Computed values

1. GeAs2S [Pmn21]: hybrid DFT (HSE06) computed energy gap 0.95 eV
2. Bi2OCl2F2 [P-1, No. 2], gap: HSE06, wavelength: 589, thickness: 500: r²SCAN+rVV10 with independent particles and HSE06's gap independent-particle electronic dielectric constant 4.31
3. ordered Mg0.2Cd0.4Zn0.4Te [Imm2, No. 44], biaxially strained by +2% in the (001) plane: rSCAN computed energy gap 1.58 eV
4. B2 TiOs [Pm-3m]: PW91 (remark: doubtful) mean Fermi velocity ⟨vF⟩ 6.963 10⁵ m/s
5. Ta3GaC [Pm-3m], no spin: DFT (r2SCAN) calculated density 13.41 g/cm3, cohesive energy 6.94 eV per atom, density of states at the Fermi level 1.63 per eV per atom
6. CaCo4O5 [Pna21, No. 33]: r²SCAN+U calculated density 4.62 g/cm3, energy relative to competing phases 47 meV per atom
7. InAlN2 [R-3m], on the lattice of ScAlN2: DFT (PBE) computed energy gap 2.49 eV; vs experiment: Al0.5In0.5N (alloy, wurtzite, P63mc): optical gap = 2.56 eV (film, sputtered on sapphire, degenerate n-type 10^20-10^21 cm-3, Burstein-Moss shifted)
8. Cs6Tl2Pb7 [P1, No. 1]: DFT (r2SCAN) ΔHf -0.33 eV per atom
9. Cs2AgFeCl6 [Fm-3m, No. 225]: r²SCAN+rVV10 mean atomic volume 26.4 Å^3/atom
10. Rb3TaO4 [P-1]: hybrid DFT (HSE06) computed direct band gap 5.29 eV
11. Rb2NaLuCl6 [I4/m]: DFT (PBE) ΔHf -2.13 eV per atom
12. LiAgMnS2 [Fdd2]: DFT (r2SCAN) maximal altermagnetic spin-splitting energy 0.24 eV, average altermagnetic spin splitting 0.047 eV, stabilization energy of the best altermagnetic state over the best non-altermagnetic state 50.1 meV per magnetic atom
13. KZnSb [P-6m2, No. 187]: SCAN directionally averaged hole effective mass (harmonic mean) 0.112 m_e
14. WPt2 [Immm, No. 71]: DFT (r2SCAN) total magnetic moment per atom 0.00 μB per atom
15. alpha-Bi, at 2 GPa: DFT (PBEsol) (remark: without LO-TO splitting) highest phonon wavenumber at q = 0 (without LO–TO splitting) 96 1/cm; vs experiment: Bi (rhombohedral, R-3m) at ambient pressure: highest zone-centre phonon = 100 cm⁻¹ (inelastic neutron scattering)
16. CsCaZrF7 [Cmcm, No. 63]: r²SCAN+U, scaled to measurement r2SCAN+U-derived photon energy of Mn(II) emission 2.29 eV
17. Cu3MnO5 [C2/m, No. 12]: DFT (r2SCAN) ΔHf -1.06 eV per atom
18. BaMg2Si2 [I4/mmm]: optB88-vdW mean atomic volume 24.1 Å^3/atom; vs experiment: volume = 23.98 Å³/atom (diffraction)
19. Cs2HgPdF6 [P4/mmm, No. 123]: DFT (r2SCAN) calculated density 6.34 g/cm3, energy relative to competing phases 8 meV per atom, cohesive energy 3.28 eV per atom
20. MgPb3 [Pm-3m, No. 221]: DFT (r2SCAN) ΔHf 0.00 eV per atom
21. RbMnFeF6 [F-43m, No. 216], transition: Curie: r²SCAN+U fit to orders Curie-Weiss temperature from energy mapping -528 K, magnon bandwidth W from a fit to the energies of magnetic configurations 46 meV
22. ordered W0.5Mo0.5O3 [P21, No. 4]: derived from perturbation theory for the dielectric response (r²SCAN) maximum principal refractive index n_max 2.51, largest principal component of the Born dynamical charge on molybdenum 8.98 e
23. wurtzite GaN, -2.25% biaxial (0001) strain at constant perpendicular cell length: DFT (PBEsol) (remark: doubtful) average of the two in-plane principal stresses (tension taken as positive) -11.78 GPa
24. ordered Rb0.5Na0.5MgF3 [Amm2, No. 38]: DFT (r2SCAN) calculated density 3.57 g/cm3, cohesive energy 4.55 eV per atom
25. MnTcF6 [Fm-3m]: r²SCAN+U calculated density 3.38 g/cm3
26. MnI2 [Pnnm, No. 58]: r²SCAN+U mean atomic volume 34.7 Å^3/atom
27. Rh3CuGa2 [P-3m1, No. 164]: DFT (PBEsol) ΔHf -0.53 eV per atom
28. NbW3 [Pm-3m, No. 221], with the lattice vectors of NbIr3: PET-MAD-S 1.6 (machine-learned potential) single-crystal elastic constant C11 162.5 GPa, single-crystal elastic constant C12 397.8 GPa, single-crystal elastic constant C44 -69.19 GPa
29. rock-salt NaF [Fm-3m], -3% uniaxial strain along [110]: r²SCAN+D4 mean atomic volume 11.7 Å^3/atom; vs experiment: unstrained NaF (Fm-3m): volume = 12.49 Å³/atom (341 K, diffraction)
30. BaSbTe3F [P4/nmm]: r²SCAN+rVV10 mean atomic volume 30.0 Å^3/atom
31. B2AsSb [P-4m2, No. 115], biaxially strained by +3% in the (100) plane: rev-vdW-DF2 strain energy per atom 24.29 meV per atom, average of the two in-plane principal stresses (tension taken as positive) 7.718 GPa
32. ordered Sc0.25Ga0.25Al0.5N [I-4, No. 82]: DFT (PBEsol) mean atomic volume 11.6 Å^3/atom